Simulation summary

According to GW (G₀W₀@PBE), hexagonal Mo₂SSe₃ (No. 187) has a calculated bandgap energy of 0.76 eV.
At the DFT-r2SCAN level, tetragonal CaMo₂O₄ (No. 119) shows a V/N of 11.7 Å^3/atom.
At the HSE06+D3 level, Lu2Sc5Cr3N10 (C2) shows a calculated bandgap energy of 1.52 eV.
At the DFT-r2SCAN level, A15 Nb₃Sb (uniaxial [001] strain of -1.2%) shows an energy difference ΔE with respect to the unstrained lattice of 2.353 meV per atom and a tension-positive uniaxial stress of -3.382 GPa.
According to r2SCAN+U, rhombohedral LiMn₂AsO₆ (No. 146) has an energy advantage of parallel spin alignment over the best alternative arrangement of -1 meV per magnetic atom.
At the PBE0 level, CaTiF6 (Fm-3m) shows a V/N of 17.6 Å^3/atom. Experimentally, CaTiF6 (R-3m) has a volume of 16.99 Å³/atom (diffraction).
At the DFT-HSE06 level, spinel zinc thioaluminate shows a calculated Eg (direct) of 3.46 eV.
According to PET-MAD-S 1.6+D3(BJ) (machine-learned potential), a 2D slab of monoclinic Bi₄S₃Te₃ (No. 12) (number of layers: 2) has an energy of cleavage of 0.32 J/m².
At the DFT-HSE06 level, rhombohedral NaAcTe₂ (No. 166) shows a calculated bandgap energy of 2.24 eV.
At the DFT-PBEsol level, fluorite-type PtGa2 (Fm-3m) shows an electrical resistivity at 300 K of 11.1 μΩ-cm. Experiment gives it a resistivity of 19.05 μΩ cm (single crystal, 293 K, four-probe).
At the HSE06@PBE level, vacancy-ordered double perovskite rubidium hexachloroplatinate shows a calculated Eg^dir of 3.213 eV.
According to vdW-DF3-opt2, AlTe (P63/mmc) has a magnetic moment per atom of 0.00 μ_B/atom.
At the r2SCAN+rVV10 with independent particles and HSE06's gap level, monoclinic SrSbSe₂F (No. 14) shows a high-frequency dielectric constant ε∞ in the independent-particle approximation of 8.96, a polarization anisotropy of the absorption onset of 0.77 eV, a theoretical maximum solar cell efficiency for a film 500 nm thick of 32.0 % and an absorption coefficient at 589 nm of 19.23 per μm.
At the r2SCAN+rVV10 level, orthorhombic TcCl₄ (technetium tetrachloride) (No. 43) shows an enthalpy of formation of -1.01 eV atom⁻¹.
At the DFT-r2SCAN level, monoclinic ZnPt(CN)₃ (No. 12) shows a V/N of 16.3 Å^3/atom.
At the DFT-r2SCAN level, NaCoTiO4 (P21/m) shows an incompressibility of 93 GPa.
According to DFT-r2SCAN, tetragonal LaNi₂Si₂ (No. 139) has a V/N of 16.3 Å^3/atom.
According to DFT-r2SCAN, monoclinic ScRhPd₂H₂ (No. 5) (non-spin-polarized) has a theoretical density of 9.02 g/cc, an atomization energy per atom of 4.28 eV atom⁻¹ and a density of states at the Fermi energy of 0.186 per eV per atom.
At the DFT-r2SCAN level, tetragonal W₃CrSi₈ (No. 123) shows a calculated bandgap energy of 0.00 eV.
At the PET-OMAD-S (machine-learned potential) level, cubic LiPdAl₂ (No. 225) shows an incompressibility of 103 GPa.
At the DFT-r2SCAN level, tetragonal UCo₂BeSi (No. 129) (non-spin-polarized) shows a modulus of rigidity of 95.9 GPa and a Young's modulus (Y) of 243 GPa.
At the rev-vdW-DF2 level, monoclinic PbTeO₃ (lead tellurite) (No. 14) shows a theoretical density of 7.20 g/cc and an energy relative to the most stable decomposition products of 25 meV per atom. In the lab, PbTeO3 (plumbotellurite, α, orthorhombic) shows a density of 7.2 g/cm³.
According to DFT (LDA), tetragonal RuIrSi₂ (No. 123) (remark: doubtful: it includes the strain energy of another functional's geometry) has an enthalpy of formation of -0.52 eV atom⁻¹.
According to DFT-PBEsol, TiN (titanium nitride) (fixed HfN cell) has a N(E) within ~0.2 eV of EF of 0.540 states/eV per atom, a Fermi velocity averaged over the Fermi surface of 5.832 10⁵ m/s, a G_Hill of 106.6 GPa, a modulus of elasticity (Hill average) of 244.2 GPa, an elastic modulus C11 of 214.3 GPa and an elastic modulus C12 of 64.89 GPa. Experiment gives unstrained TiN (Fm-3m) a shear modulus of 210 GPa (polycrystal, 298 K) and a Young's modulus of 440 GPa. Experiment gives unstrained TiN (cubic, Fm-3m) a C11 of 631 GPa and a C12 of 165 GPa.